Crystal	Space group	System	Theory	Remark	Result	experimental value
BiAs3Al4O12	R3m	-	PBE	-	mean electron mass 0.62 m_e	-
trigonal Nb6TlS8	No. 147	-	r2SCAN	-	volume 18.4 Å³/atom	-
trigonal LaLi3Sb2	No. 164	-	r2SCAN	-	density 4.80 g/cm³; energy above competing phases -29 meV/atom; cohesive energy 3.33 eV/atom	-
tetragonal Al2GaIn3Sb6	No. 115	-	PBEsol0	-	calculated band gap 1.63 eV	-
tetragonal ZnCa2N2	No. 139	-	PBE	-	hole mass (harmonic mean over directions) 0.798 m_e	-
tetragonal V2OS2	No. 139	-	r2SCAN	-	density 3.50 g/cm³; energy above competing phases 150 meV/atom; cohesive energy 5.18 eV/atom; states at Fermi level 0.45 per eV per atom	-
CsZnCl3	Pm-3m	-	PBEsol+D3	without LO-TO splitting	top optical phonon 209 cm-1	-
triclinic Ba3Tl2I8	No. 1	-	r²SCAN+rVV10	-	largest Brillouin figure n⁷p²/ρv 928.4 10⁻⁹ m² s/kg; change of the mean refractive index with pressure 51.15 10⁻³ per GPa; largest stress-optic coefficient 26.06 per TPa; largest acousto-optic figure of merit for longitudinal sound 101 10⁻¹⁵ s³/kg	-
half-Heusler ZrNiSn	F-43m	-	PBEsol	-	lattice constant a 6.070 Å	a = 6.109 Å (neutron powder diffraction)
Ga5InTe6	-	2D sheet, biaxially strained in plane by +1.2%	r²SCAN+D3(BJ)	-	mean electron mass 0.30 m_e	-
tetragonal RuLiGe	No. 139	-	r2SCAN	-	density 6.34 g/cm³; cohesive energy 4.11 eV/atom; states at Fermi level 0.48 per eV per atom	-
rhombohedral NbKO2	No. 166	-	r2SCAN	-	density 5.36 g/cm³; energy above competing phases 35 meV/atom; cohesive energy 5.55 eV/atom	-